## orthorhombic BaCe2ZnP4 [Cmcm]
r2SCAN+rVV10 results
conduction-band effective mass along a: 1.6 m0
electron effective mass along c: 6.0 m0
effective electron mass in the b direction: 6.2 m0

## rhombohedral La3CeO6 [R-3]
r2SCAN+U results
electron eff. mass (ab plane): 0.67 m0
electron effective mass along c: 0.56 m0

## MoInO4 [P21/c], (001) surface, 3.6 Å film
DFT-HSE06 results
remark: doubtful: differences from other cells or methods may come from unequal k-meshes, smearings or other settings
largest on-site spin moment: 0.513 μB

## monoclinic Sn2Ge3S2Te3 [Cm]
DD-r2SCANH results
calculated band-gap energy: 0.77 eV

## monoclinic Sc3Ag2Sn4 [C2/m]
DFT-r2SCAN results
silver electric field gradient (V_zz): -3.39 ×10²¹ V/m²
silver electric field gradient (EFG) asymmetry parameter: 0.52

## TiIrGe [Pnma]
DFT-r2SCAN results
bare intraband plasma frequency ħω_p: 2.59 eV
lowest principal unscreened plasma frequency: 2.26 eV
lowest plasmon energy: 21.26 eV
solar-weighted absorptance of an optically thick sample: 47 %
daylight transmission at 10 nm thickness: 21 %
spectral extent of optical hyperbolicity: 0.00 eV

## tetragonal ThSc4Mg3 [P4/mmm]
DFT-r2SCAN results
CIE L*: 83
a* value: 0.00
color parameter b*: -2
CIELAB chroma C*: 2

## rhombohedral Eu2(SO4)3 [R-3c]
r2SCAN shifted to the HSE06 gap results
real part of the refractive index at 589 nm with the electric field perpendicular to c: 1.65
refractive index along the c axis at 589 nm: 1.60

## rhombohedral TlNdSe2 [R-3m], T/K = 300
r2SCAN+rVV10 results
lattice thermal conductivity κ_L: 1.5 W/m-K
lattice thermal conductivity without isotope scattering: 1.6 W/m-K
κ_L at 100 nm grain size: 1.2 W/m-K
lattice heat diffusivity: 1.2 mm²/s
ρc_v: 1.33 MJ/(m³ K)
heat-capacity-weighted mean anharmonic linewidth relative to frequency (%): 2.5

## H as an interstitial at the interface of C49-TiSi2(131) on Si(111), 0.65×10¹⁴ per cm²
DFT-r2SCAN results
remark: an idealized interface; this method failed its lab check
E(impurity at interface) − E(impurity in bulk Si): -1.56 eV
energy change on moving the dopant from bulk C49-TiSi2 to the interface: -1.16 eV
n-SBH shift relative to the undoped interface: -0.01 eV

## RhGa3 [P42/mnm]
rev-vdW-DF2 results
formation energy: -0.39 eV/atom
measured: formation enthalpy = -179.6 kJ/mol, or -0.4654 eV/atom (powder, high-temperature direct synthesis calorimetry)

## rhombohedral Sr3Ta4O12F2 [R-3m]
DFT-r2SCAN results
mass density: 6.86 g/cm3
energy above the convex hull of competing phases: 23 meV per atom
cohesive energy E_c: 6.89 eV/atom